## TiMnRhGa in I-4m2, #119
DFT-r2SCAN results
mean Bader atomic volume of titanium: 10.0 Å³
mean Bader atomic volume of manganese: 12.8 Å³
mean Bader atomic volume of rhodium: 19.9 Å³
mean Bader atomic volume of gallium: 14.4 Å³

## Ca2MgBiSb in Cmc21, at 300 K
r2SCAN+rVV10 results
intragranular κ_lat along the a axis (grain size 100 nm): 1.1 W/mK
grain-interior phonon thermal conductivity parallel to b at 100 nm grain size: 0.68 W/mK
grain-interior phonon thermal conductivity parallel to c at 100 nm grain size: 0.65 W/mK

## Ca2PtO4 in Cmmm, at 12 GPa
DFT-PBEsol results
average volume per atom: 13.0 Å³ per atom

## Ag2CdSnSe2S2 in Fmm2, #42, hole transport
r2SCAN + spin-orbit coupling results
remark: The undoped crystal's own electrons and holes change the coefficient by 10 μV/K or more up to 10¹⁹ per cm³ at 600 K and up to 10²⁰ at 900 K, and the second set's often at heavier doping and lower temperature too. Those values, of which some even have their sign reversed, hang on the gap, and on giving electrons and holes the same relaxation time. r2SCAN usually makes a gap too narrow. HSE06 gives these bands a gap of 0.91 eV
Seebeck coefficient (1e+18 cm⁻³ doping, 900 K): -113 μV/K
Seebeck coefficient (1e+19 cm⁻³ doping, 900 K): 126 μV/K
Seebeck coefficient (1e+20 cm⁻³ doping, 900 K): 320 μV/K
Seebeck coefficient (1e+21 cm⁻³ doping, 900 K): 160 μV/K

## FeCo5Al3Si3 in Imm2
MACE-MPA-0 (machine-learned potential) results
Voigt–Reuss–Hill shear modulus: 116.4 GPa
VRH-averaged elastic modulus E: 300.9 GPa
maximum zone-centre vibrational frequency of the computational cell: 390.8 1/cm
mixing energy relative to Co2AlSi and Fe2AlSi in the Fm-3m structure: -18.35 meV atom⁻¹
VRH Poisson's ratio: 0.293
polycrystalline longitudinal sound velocity: 7.756 km/s

## alpha-Ga4GeO8
r2SCAN+rVV10 results
average volume per atom: 10.8 Å³ per atom
experiment: volume = 10.84 Å³/atom (diffraction)

## Pnma germanium selenide (100)/R-3m SrZrN2(10-14) junction
r2SCAN+rVV10 results
interfacial work of separation: 0.92 J/m²
shortest interatomic distance across the interface: 1.85 Å
interface dipole (ID): 1.62 eV

## AgZnF3 in R-3c, #167
DFT-r2SCAN results
distance between the nearest zinc and fluorine atoms: 2.02 Å
distance between the nearest silver and fluorine atoms: 2.40 Å

## GaAl2As3 in C2221, #20
PET-OMAD-S (machine-learned potential) results
average volume per atom: 22.9 Å³ per atom

## Cr2TiS4 in C2/m, #12
DFT-PBEsol results
electron-phonon coupling strength in the minority spin channel: 0.30
minority-spin transport electron-phonon coupling constant: 0.33

## NaAlAsH in P63mc, #186, under 6 GPa pressure
DFT-r2SCAN results
softest optical mode frequency at q = 0 (negative if unstable): 79.99 1/cm
mean high-frequency relative permittivity: 5.957
isotropically averaged refractive index n(λ → ∞): 2.441
optical anisotropy Δn (n_e − n_o): -0.400

## Sr2Ni3CuGe2 in P3m1
DFT-r2SCAN results
Im ε_inter at ħω = 0.5 eV: 35
Im ε_inter at ħω = 0.75 eV: 13
Im ε_inter at ħω = 1 eV: 8.3
Im ε_inter at ħω = 1.25 eV: 10
Im ε_inter at ħω = 1.5 eV: 13
Im ε_inter at ħω = 2 eV: 8.6

## LuCo2Ge2(101) in I4/mmm, #139, half a plane of Lu termination above Co
DFT-r2SCAN results
direction-averaged surface stress (tensile positive): 0.3 N/m

## Y2WO6 in P212121, #19, substitutional chlorine impurity at the oxygen site, position 4a, x/a = 0.18, y/b = 0.64, z/c = 0.82
r2SCAN with HSE06 band edges results
remark: further charges may be stable
zero-phonon line energy E_ZPL for capture of a hole by the defect with charge 0: 3.94 eV
reorganisation energy λ for hole capture by a centre of charge 0: 0.99 eV
average phonon energy for hole capture in charge state 0: 75 meV
lower bound on the Huang–Rhys factor S for hole capture in charge state 0: 13.2
classical activation energy for non-radiative capture of a hole by the defect with charge 0: 2.18 eV
peak emission energy E_em for hole capture at charge 0 (if radiative): 2.94 eV

## CsTl2PBr6 in R3m, #160
r2SCAN+rVV10 results
CBM effective mass: 0.61 m₀

## CaSn2Se3 in P-3m1, #164
mTASK results
absorption edge at α = 10 μm⁻¹: 2.406 eV
589 nm reflectivity: 33.69 %
real refractive index (589 nm): 3.758
optical extinction coefficient at a wavelength of 589 nm: 0.170
real refractive index (193 nm): 1.009
optical extinction coefficient at a wavelength of 193 nm: 1.753

## CaTaGe in P4/nmm, #129
MS1 results
electronic DOS in a window of about ±0.2 eV centered on the Fermi energy: 0.487 states/eV per atom

## Tl3Sm2BiSe6 in C2/m
r2SCAN+rVV10 results
VB1–VB2 splitting: 1.04 eV

## Ge3N4(110) in I-43d, #220
DFT-r2SCAN results
surface IP: 5.78 eV

## RbUTaO6 in Imma
DFT-r2SCAN results
occupation n_5d per Ta atom: 2.3
tantalum 5d band centre (filled states only, valence band top at zero): -3.61 eV
occupation n_2p per O atom: 4.7
oxygen 2p band centre (filled states only, valence band top at zero): -2.19 eV

## CuSnSbSe3(001) in P21/m, #11, slab thickness = 8.7 Å
DFT-HSE06 results
surface electron affinity (EA): 3.88 eV

## I-42m Ag2BaGeS4(100)/P63mc cadmium sulfide (10-10) junction
r2SCAN+rVV10 results
interfacial work of separation: 0.534 J/m²
shortest interatomic distance across the interface: 2.56 Å
interface dipole (ID): -0.167 eV

## NiP2O7 in P-1
r2SCAN+U results
local magnetic moment on Ni: 1.85 Bohr magnetons

## F-43m gallium nitride (110)/R-3c lanthanum aluminate (10-14) junction
r2SCAN+rVV10 results
interfacial work of separation: 2.26 J/m²
shortest interatomic distance across the interface: 1.86 Å
interface dipole (ID): 0.88 eV

## CH/PtSeTe vdW heterojunction
r2SCAN+rVV10 with HSE06 band edges results
remark: this method failed a lab check: barrier for holes
valence-band edge of the bottom layer above that of the top layer: 0.610 eV

## ordered Sr0.8Ca0.2O in I4/m, #87, calcium-site vacancy, in the growth limit that most favours this defect
r2SCAN with HSE06 band edges results
defect formation enthalpy with the Fermi energy at midgap: 0.05 eV

## Ta6Cr5Ru in Immm
DFT-r2SCAN results
Ta 5d PDOS at E_F (states/eV/Ta atom): 0.37
Cr 3d PDOS at E_F (states/eV/Cr atom): 0.82
Ru 4d PDOS at E_F (states/eV/Ru atom): 0.22

## Pb2STe in R-3m
DFT-PBEsol results
average volume per atom: 29.3 Å³ per atom

## Hf3VZn8 in R3m, #160
DFT-r2SCAN results
EFG V_zz (V): -0.34 ×10²¹ V/m²
η_Q(V): 0.00
abs(C_Q) for V: 0.430 MHz
highest-frequency V NQR line: 0.092 MHz

## CdZrAg in P63/mmc, #194
PET-MAD-S 1.6 (machine-learned potential) results
bulk modulus B: 92 GPa

## Pd2C in Pnnm, #58
DFT-r2SCAN results
D_calc: 9.92 g cm⁻³
energy above the convex hull of competing phases: 432 meV atom⁻¹
cohesive energy (E_coh): 4.84 eV per atom
density of states at the Fermi level: 0.18 per eV per atom

## C11H8BrN3O in P-1
r2SCAN+rVV10 results
mean Bader atomic volume of carbon: 9.5 Å³
mean Bader atomic volume of hydrogen: 5.7 Å³
mean Bader atomic volume of oxygen: 16.8 Å³
mean Bader atomic volume of nitrogen: 14.6 Å³
mean Bader atomic volume of bromine: 34.6 Å³